First-principles data

| Formula | Symmetry | System | Functional | Remark | Mean atomic volume [Å3/atom] | lab value |
|---|---|---|---|---|---|---|
| TaTl₃S₄ | I4̄3m, #217 | - | HSEsol | - | 28 | volume 28.20 Å³/atom (diffraction) |
| AgCu₅Se | P4/mmm, #123 | - | r2SCAN+rVV10 | - | 14 | - |
| In₈CuMg₂ | P4/mmm, #123 | - | DFT (r2SCAN) | - | 23 | - |
| ZnLa₃O | Cmcm, #63 | - | r2SCAN+rVV10 | - | 25 | - |
| Ag₂Ti₃ | I4/mmm, #139 | - | DFT (r2SCAN) | - | 17 | - |
| Hf₈C₃P₂N₃ | P3̄m1, #164 | - | DFT (r2SCAN) | - | 13 | - |
| In₂Ca₃As₄ | Pnnm, #58 | - | DFT (r2SCAN) | - | 26 | - |
| Zn₃MgS₂Se₂ | C2, #5 | - | DFT (r2SCAN) | - | 22 | - |
| Bi₂In₆Ca₃Sb | C2/m, #12 | - | SOGGA | - | 26 | - |
| C₁₅H₁₁F₃N₂O₂Pd | Cc, #9 | - | r2SCAN+rVV10 | - | 10 | - |
| InSnCu2 | P-3m1 | 2 + 2 superlattice | DFT (r2SCAN) | - | 18 | - |
| CaPd3P2 | C2/m | - | DFT (r2SCAN) | - | 17 | - |
| minium (Pb₃O₄) | - | - | DFT (r2SCAN) | - | 19 | volume 18.20 Å³/atom (293 K, diffraction) |
| Ga₁₃Mg₃ | Amm2, #38 | - | DFT (r2SCAN) | - | 18 | - |
| TiAl3-type Pd₃V | - | - | DFT (r2SCAN) | - | 14 | volume 14.34 Å³/atom (diffraction) |
| Co₄Y₃Ca₉O₂₄ | P1, #1 | - | r2SCAN+U | - | 12 | - |
| AlMgGa₄Ni₆ | I4/mmm, #139 | - | DFT (r2SCAN) | - | 12 | - |
| SnPd₂Ca | Pmmn, #59 | - | r2SCAN+D3(BJ) | - | 21 | - |
| C₁₃H₁₆Ru | P1̄, #2 | at 4 GPa | HSE06+D3(BJ) | - | 7 | C13H16Ru (P-1) at ambient pressure: volume 8.54 Å³/atom (100 K, diffraction) |
| galena (PbS) | Fm-3m | - | DFT (LDA) | - | 25 | volume 26.06 Å³/atom (250 K, diffraction) |
| BiPtHf | F4̄3m, #216 | - | r2SCAN+rVV10 | - | 23 | - |
| Ni₂Co₂ZrMg | Imm2, #44 | 1 + 1 superlattice | PET-OMat-S (machine-learned potential) | - | 13 | - |
| ordered Cs₀.₅Rb₀.₅H | P4/mmm, #123 | -1.2% biaxial strain in the (110) plane | PBEsol+D3(BJ) | - | 22 | - |
| HfTiNbAu | P4mm | - | DFT (r2SCAN) | - | 18 | - |
| Ca4Al6O13 | I-43m | - | DFT (LDA) | - | 14 | volume 15.12 Å³/atom (diffraction) |
| Al₇P₂As₃Bi₂ | R3m, #160 | - | DFT (PBEsol) | - | 24 | - |
| Fe2TiO4 | Imma | - | PBE+D3 | D3 may have made this false | 11 | Fe2TiO4 (Fd-3m): volume 11.14 Å³/atom (diffraction) |
| Zn₄HgCdSe₂Te₄ | C222, #21 | 1 + 1 superlattice | HISS | - | 26 | - |
| AlSr | Cmcm, #63 | - | MACE-MPA-0 (machine-learned potential) | - | 34 | - |
| AgSi₂Bi₃ | Cc, #9 | - | PET-OMAD-S (machine-learned potential) | - | 31 | - |
| K2CaSnTe4 | I-42m | - | r2SCAN+rVV10 | - | 35 | - |
| MnAs₂ | Pnnm, #58 | - | DFT (r2SCAN) | - | 18 | - |